Computed values

[DFT (PBEsol)] cubic Cu7Te [Fm-3m]: V/N = 13 Å^3/atom
[r²SCAN+rVV10] triclinic C12H10Dy2O16 [P-1]: V/N = 10 Å^3/atom; vs lab value: volume = 10.23 Å³/atom (293 K, diffraction)
[hybrid DFT (HSE06)] rhombohedral Na6LaSb3 [R-3m]: V/N = 27 Å^3/atom
[DFT (PBEsol)] orthorhombic PdSn4 [Ccce], +2% uniaxial strain along [100]: V/N = 24 Å^3/atom; vs lab value: unstrained PdSn4 (Ccce): volume = 23.55 Å³/atom (diffraction)
[r²SCAN+rVV10] trigonal SrCu2Te2 [P-3m1]: V/N = 25 Å^3/atom
[r²SCAN+rVV10] Ba3Sn2N2 [P21/m]: V/N = 29 Å^3/atom
[DFT (r2SCAN)] orthorhombic PrH3 [Imm2]: V/N = 11 Å^3/atom
[DFT (r2SCAN)] tetragonal Cu8Ge [I4/mmm], at 5 GPa: V/N = 12 Å^3/atom
[vdW-DF-cx] CuHg2GaSe4 [I-4]: V/N = 26 Å^3/atom
[BEEF-vdW] tetragonal GeSiO4 [I4_1md]: V/N = 9 Å^3/atom
[DFT (r2SCAN)] cubic Sr2TiWO6 [Fm-3m]: V/N = 12 Å^3/atom
[hybrid DFT (HSE06)] cubic TaNb3B4 [Pm-3m], +0.8% uniaxial strain along [110]: V/N = 12 Å^3/atom